DFT results

formula, symmetry, case, method, result, measured
monoclinic Ga₂Na₄S₅, No. 14, -, HSE06 hybrid DFT, computed direct band gap 3.68 eV; computed Eg^SOC 3.67 eV, -
hexagonal Co₇B₃, No. 186, -, r2SCAN meta-GGA, bulk modulus B 252 GPa, -
orthorhombic Ga₂Sr₄Ba, No. 65, -, r2SCAN meta-GGA, magnitude of the Ga quadrupole coupling constant 19.1 MHz; highest NQR transition frequency for Ga 9.56 MHz, -
rhombohedral Po₃Te₂, No. 166, (011̄8) surface plane, r²SCAN+rVV10, specific surface energy 0.33 J m-2, -
cubic ordered In₀.₂₅Ga₀.₇₅, No. 225, -, r2SCAN meta-GGA, Im ε_inter at ħω = 0.5 eV 128; Im ε_inter at ħω = 0.75 eV 57; Im ε_inter at ħω = 1 eV 79; Im ε_inter at ħω = 1.25 eV 68; Im ε_inter at ħω = 1.5 eV 32; Im ε_inter at ħω = 2 eV 11, -
NaCoTiSe3, P21/m, -, r2SCAN meta-GGA, mean atomic volume 20.9 Å^3/atom, -
monoclinic SnAuP₂, No. 12, -, r2SCAN meta-GGA, stiffness matrix element C44 25.3 GPa; stiffness matrix element C55 47.5 GPa; stiffness matrix element C66 40.4 GPa; stiffness matrix element C15 32.9 GPa; stiffness matrix element C25 -19.1 GPa; stiffness matrix element C35 16.0 GPa, -
Bi6MoO12, R-3, -, HSE06 hybrid DFT, computed E_gap 2.70 eV, -
AlTa3N4, Pm-3m, -, r2SCAN meta-GGA, 3p-projected electron count per Al site in the occupied bands 0.8; normalized first moment of the occupied Al 3p projected density of states about EF -8.08 eV; 5d-projected electron count per Ta site in the occupied bands 3.4; normalized first moment of the occupied Ta 5d projected density of states about EF -4.84 eV; 2p-projected electron count per N site in the occupied bands 4.2; normalized first moment of the occupied N 2p projected density of states about EF -6.97 eV, -
MgAgBi, R3m, -, r²SCAN+rVV10, CIE 1976 lightness 79; CIELAB a* 2; b* coordinate in CIELAB colour space 0.00; metric chroma C*ab 2, -
orthorhombic MoYB₄, No. 55, -, HSE06 hybrid DFT, mean atomic volume 10.4 Å^3/atom, volume 10.51 Å³/atom (diffraction)
tetragonal SnMgCu₂S₄, No. 82, -, HSE06 hybrid DFT, computed E_gap 1.54 eV, "SnMgCu2S4 (I-4): band gap 1.55 eV (film, optical absorption)"
triclinic C₁₄H₁₄Mn₂N₂O₁₆P₂, No. 2, -, r²SCAN+rVV10, formation energy -0.94 eV atom⁻¹, -
SnBrCl, Pnma, electrons, HSE06 with spin–orbit coupling, absolute Seebeck coefficient S(T = 300 K) at doping level N = 1e+18 cm⁻³ -554 uV/K; absolute Seebeck coefficient S(T = 300 K) at doping level N = 1e+19 cm⁻³ -357 uV/K; absolute Seebeck coefficient S(T = 300 K) at doping level N = 1e+20 cm⁻³ -168 uV/K; absolute Seebeck coefficient S(T = 300 K) at doping level N = 1e+21 cm⁻³ -30 uV/K, -
monoclinic CdC₄HO₄N₃·2H₂O, No. 14, (100) surface plane, r²SCAN+rVV10, specific surface energy 0.27 J m-2, -
LiMnInF6, P42nm, -, HSE06 hybrid DFT, largest magnitude of the magnetisation integrated over one Mn-centred atomic sphere 4.27 μB, -